Simulation summary

We ran DFT-LDA on LaFe2Ge2 (I4/mmm) and found that its atomic volume is 16.3 Å3/atom.

When YSc2Ru3 (P4/mmm) is calculated with r2SCAN meta-GGA, the atomic volume is 17.3 Å3/atom.

When ZrVO4 (C2/m) is calculated with r2SCAN+U, the atomic volume is 13.1 Å3/atom.

When NaLiSe (P4_2/mmc) is calculated with TPSS, the atomic volume is 22.8 Å3/atom.

We ran r2SCAN meta-GGA on Zr4RuBi2 (I4/mcm) and found that its atomic volume is 24.2 Å3/atom.

We ran r2SCAN+rVV10 on La2ScAs2 (P4/mbm) and found that its atomic volume is 25.8 Å3/atom.

When Au8CuAgIn2 (Pmma) (2 + 2 superlattice) is calculated with DFT (PBEsol), the atomic volume is 17.2 Å3/atom.

When LaAu6Si2 (P4/mmm) ((001) in-plane biaxial strain of +0.8%) is calculated with CHGNet 0.3.0 (machine-learned potential), the atomic volume is 19.3 Å3/atom.

When SrPbSO6 (P312) is calculated with PET-MAD-S 1.6 (machine-learned potential), the atomic volume is 13.4 Å3/atom.

When La3Co3Sb (P63/m) is calculated with r2SCAN meta-GGA (remark: doubtful), the atomic volume is 24.9 Å3/atom.

When 1T-PtSe2 (P-3m1) is calculated with HSE06+D3(BJ) (remark: doubtful: it relaxed to a cell whose proportions differ from the given one's by over 8%), the atomic volume is 19.1 Å3/atom. When it is measured, the volume is 20.18 Å³/atom (diffraction).

We ran r2SCAN+rVV10 on C10H14Cl6N4Sn (P-1) and found that its atomic volume is 12.3 Å3/atom. Experimentally, C10H14Cl6N4Sn (P-1) has a volume of 13.00 Å³/atom (293 K, diffraction).

When Sc3RuCu2 (P4/mmm) is calculated with r2SCAN meta-GGA, the atomic volume is 16.8 Å3/atom.

When MgZr2O5 (Cmcm) is calculated with r2SCAN meta-GGA, the atomic volume is 13.5 Å3/atom.

When MgTiPt4Zn2 (P4/mmm) is calculated with r2SCAN meta-GGA, the atomic volume is 14.8 Å3/atom.

When SrMgPtGe2 (I-4m2) ((001) in-plane biaxial strain of +0.75%) is calculated with HSE12, the atomic volume is 20.6 Å3/atom.